DFT results

## InTi4N3 (P-6m2)
r2SCAN results
V/N: 11.9 Å3/atom

## Au3In (Pmmn)
r2SCAN results
room-temperature resistivity: 11.2 uOhm cm

## cinnabar (HgS) (P3221)
r²SCAN, of the electrons alone, at long wavelengths results
linear birefringence: 0.307
index of refraction (n): 2.766
lab value: size of the birefringence = 0.35 (cinnabar, at 589 nm, uniaxial positive), refractive index = 2.854 (cinnabar, at 589 nm)

## Li2GdAu4 (I4/mmm)
PBEsol results
mass per unit volume: 12.66 g/cc
total DOS at the Fermi energy: 0.46 per eV per atom

## NiP4 (Pc)
r2SCAN results
magnetization M: 0.00 Bohr magnetons per atom

## tetragonal PbTiO3, -2.4% biaxial strain parallel to (001)
PBEsol results
remark: doubtful
unit-cell edge length c: 4.606 angstrom
shortest bond length from Ti to its first coordination sphere: 1.749 angstrom
lab value: unstrained PbTiO3 (tetragonal, P4mm): a = 3.902, c = 4.147 Å

## In3B2PSb4 (R3m)
MACE-MPA-0 (machine-learned potential) results
lowest ω_opt(Γ) (< 0 if imaginary): 17.90 1/cm

## ordered Sc0.5In0.5N (P4/mmm)
PBEsol results
remark: doubtful
one-third of the trace of the high-frequency dielectric tensor: 10.83
long-wavelength refractive index n_∞ averaged over polarisation directions: 3.291

## InPd (Pm-3m)
PET-OMat-S (machine-learned potential) results
V/N: 18.1 Å3/atom

## TiNb2Ru3 (P4/mmm)
PET-OMAD-S (machine-learned potential) results
formation enthalpy: -0.37 eV atom⁻¹

## LaScInN3 (I4mm)
PET-MAD-S 1.6 (machine-learned potential) results
bulk modulus B_0: 135 GPa

## ZrNbGaC (P-6m2)
r2SCAN results
V/N: 15.6 Å3/atom

## CuCrF6 (R-3)
r2SCAN results
theoretical minimum direct band gap: 0.37 eV

## cubic Li3Bi (Fm-3m)
r2SCAN results
V/N: 18.6 Å3/atom

## Cu3VO4 (I-42m)
DD-r²SCANH with spin-orbit coupling results
theoretical VBM–CBM gap: 1.32 eV
lab value: optical gap = 1.17 eV (roughly, at an unstated temperature, by diffuse reflectance, on a powder)

## CaIr5B4 (Fmm2)
PBE results
magnetization M: 0.00 Bohr magnetons per atom

## CaTh2I6 (P-3m1)
r²SCAN+rVV10 results
magnetization M: 0.00 Bohr magnetons per atom

## gray tin (Sn), uniaxially strained by -2.4% along [110], zero transverse strain
AM05 results
density of electronic states g(E) within roughly 0.2 eV on either side of the Fermi level: 0.060 states/eV per atom
strain energy E_s: 4.509 meV atom⁻¹
uniaxial stress σ (positive in tension): -1.735 GPa

## MoP (I41md), on the lattice of TaP
PBE results
lowest ω_opt(Γ) (< 0 if imaginary): 128.9 1/cm

## Ba3ZrTi2O9 (Pmm2), 2.5 GPa
PBEsol results
unit-cell parameter a: 4.036 angstrom
lattice parameter b: 11.98 angstrom
unit-cell edge length c: 4.093 angstrom
mass per unit volume: 6.234 g/cc
average distance from each atom to its closest neighbor: 2.109 angstrom
shortest bond length from O to its first coordination sphere: 1.839 angstrom

## Ca4Tl3Ge4 (C2/m)
r2SCAN results
mass per unit volume: 6.33 g/cc
E_coh: 3.21 eV atom⁻¹
total DOS at the Fermi energy: 0.351 per eV per atom

## Rh2Ir2Be3B (Cmmm)
PBE results
mass per unit volume: 12.29 g/cc
decomposition energy (negative if stable): 34 meV atom⁻¹
E_coh: 5.94 eV atom⁻¹
total DOS at the Fermi energy: 0.50 per eV per atom

## Hg2Pd3VS6 (P-3m1), j: 0.2, double counting: fixed, kelvin: 600
PBEsol+DMFT at 600 K with J = 0.2 eV and a fixed double counting, paramagnetic results
PM-state E_gap (DMFT): 0.0 eV
DMFT mass renormalization: 1.9
Sommerfeld parameter γ per f.u. in dynamical mean-field theory (DMFT): 41.6 mJ/(mol K²)
maximum single-axis long-lived local moment of the paramagnetic phase from DMFT: 1.0 μB
largest DMFT instantaneous on-site magnetic moment (z component): 1.80 μB

## NaBa4TlN2 (R-3m)
r²SCAN+rVV10 results
V/N: 33.4 Å3/atom

## CsCrO2 (Fdd2)
r²SCAN+U results
mass per unit volume: 4.94 g/cc
total DOS at the Fermi energy: 0.07 per eV per atom

## LiSrBiTe (P4/nmm)
r²SCAN+rVV10 results
formation enthalpy: -1.20 eV atom⁻¹

## LuPd2Al (Cmcm)
r2SCAN results
formation enthalpy: -0.92 eV atom⁻¹

## ordered KI0.75Cl0.25 (Im-3m)
PBEsol results
average electron effective mass: 0.31 m_0

## YCrN2 (R-3m)
r2SCAN results
V/N: 11.5 Å3/atom

## tetragonal LiBO2, +0.75% biaxial strain parallel to (001)
PW91 results
strain energy E_s: 0.470 meV atom⁻¹
⟨σ_∥⟩ (tension positive): 1.657 GPa

## PdNiGeSi (Pm)
PBEsol results
unit-cell parameter a: 5.470 angstrom
lattice parameter b: 3.439 angstrom
unit-cell edge length c: 5.915 angstrom
mass per unit volume: 7.934 g/cc
average distance from each atom to its closest neighbor: 2.370 angstrom
conventional unit cell angle β: 90.29 °

## NbMnP (Pnma)
PBE results
mass per unit volume: 7.47 g/cc
decomposition energy (negative if stable): -54 meV atom⁻¹
E_coh: 5.64 eV atom⁻¹
total DOS at the Fermi energy: 0.78 per eV per atom